DFT results

Compound  Symmetry  Case  experiment  Method  Remark  Result
Al2Br6I2Ti  C2/m  -  -  r2SCAN+U+rVV10  -  hole mass (at 27° from [10−1]) 26 m_e
CsCl-type AlPd  -  (001) in-plane biaxial strain of -1.2%  -  PBEsol  doubtful: the k-mesh, or the interpolation on it, may be too coarse  lowest optical phonon at the zone centre (negative if imaginary) 239.0 cm⁻¹
erbium orthoferrite (ErFeO3)  Pnma  -  ErFeO3 (Pnma): band gap 2.1 eV (nanostructure)  r2SCAN+U  4f levels left out  calculated least direct gap 2.70 eV
AlTa4W3  Pmmm  -  -  r2SCAN  -  interband ε2 (3 eV) 19; interband ε2 (5 eV) 17
Ba2Cs2S6U  C2/m  evaluated at temperature T = 300 K  -  r2SCAN+rVV10  -  lattice thermal conductivity 1.2 W/(m K); isotopically pure lattice thermal conductivity 1.2 W/(m K); lattice thermal conductivity in 100 nm grains 0.96 W/(m K); lattice thermal diffusivity 1.1 mm²/s; isochoric heat capacity 1.09 MJ/(m³ K); heat capacity weighted anharmonic linewidth percent of frequency 2.6
AgCoIrF6  P-31c  at 300 K  -  r2SCAN+U  -  lattice thermal conductivity 1.7 W/(m K); isotopically pure lattice thermal conductivity 1.7 W/(m K); lattice thermal conductivity in 100 nm grains 1.5 W/(m K); lattice thermal diffusivity 0.68 mm²/s; isochoric heat capacity 2.46 MJ/(m³ K); heat capacity weighted anharmonic linewidth percent of frequency 3.5
Co6LuScTi4  I4/mmm  -  -  r2SCAN  -  energy of formation -0.39 eV per atom
Al4BaEuO8  Imm2  -  -  r2SCAN  -  mean electron mass 0.48 electron masses
Mg2Pd2ScZn2  C2/m  -  -  r2SCAN  -  plasma frequency 6.05 eV; rms Fermi velocity 7.76 ×10⁵ m/s; resistivity times mean free path 11.0 ×10⁻¹⁶ Ω m²; lowest plasma frequency 5.74 eV; highest plasma frequency 6.20 eV; resistivity times mean free path along best axis 10.5 ×10⁻¹⁶ Ω m²
palladium diselenide (PdSe2)  Pa-3  -  -  r2SCAN  -  superconducting gap 0.91 meV; gap spread 22 %; London penetration depth 76 nm; coherence length 49 nm; Sommerfeld coefficient with phonon enhancement 8.1 mJ/(K² mol of formula units); states of both spins at Fermi level 0.62 per eV per atom
CaY2F8  C2/m  -  -  B3LYP  without LO-TO splitting  top optical phonon 516 cm⁻¹
Ca4Pb3Tl  P4/mmm  -  -  r2SCAN  -  energy of formation -0.61 eV per atom
CrRh3  Pm-3m  -  -  r2SCAN  -  interband ε2 (3 eV) 16; interband ε2 (5 eV) 5.9
As2LaNiPd  P4/nmm  -  -  r2SCAN  -  mean interband ε2 from 800 to 2500 nm 32
Ba2O6RuTi  P4/mmm  -  -  r2SCAN  -  density of states within about 0.2 eV of the Fermi level 0.401 states/eV per atom
Tl3VCl6  P21/c  -  -  r2SCAN+U+rVV10  -  energy above hull 19 meV/atom; density 5.21 g/cm³; formation energy with spin-orbit coupling -1.247 eV/atom
CuFeIn2Rh4  P4/mmm  -  -  r2SCAN  -  interband ε2 (0.5 eV) 22; interband ε2 (0.75 eV) 19; interband ε2 (1 eV) 28; interband ε2 (1.25 eV) 32; interband ε2 (1.5 eV) 32; interband ε2 (2 eV) 26
epsilon-Ag3Sn  Pmmn  -1% biaxial strain in the (100) plane  unstrained Ag3Sn (Pmmn): band gap 0 eV (a metal, no gap)  HSE06  -  calculated band gap 0.00 eV
Ga4AlSb5  R3m  interstitial Sb  -  HSE06  further charges may be stable  transition level above valence band (+1/-1) 0.56 eV; transition level below conduction band (+1/-1) 0.40 eV
Tutton's salt Rb2Ni(SO4)2·6H2O  -  -  -  r2SCAN+U  -  mean Bader charge (Rb) 0.91 e; mean Bader charge (Ni) 1.41 e; mean Bader charge (H) 0.64 e; mean Bader charge (S) 4.06 e; mean Bader charge (O) -1.36 e
CuLaO2  P63/mmc  (10-11) face, half a layer of La termination above O, from the bulk band edges  -  r2SCAN  -  surface ionization energy 3.37 eV
GdInZn  P63/mmc  (10-10) face, half a layer of Gd termination above ZnIn  -  r2SCAN  -  tensile surface stress averaged over directions 0.7 N/m
AlBeGaSe4  I-4  evaluated at temperature T = 300 K  -  r2SCAN  -  frequency below which heat is carried (50%) 47 cm-1; frequency below which heat is carried (90%) 105 cm-1
CSi7  Pm  (100) in-plane biaxial strain of +1%  -  GFN1-xTB (tight binding)  -  volume 19.2 Å³ per atom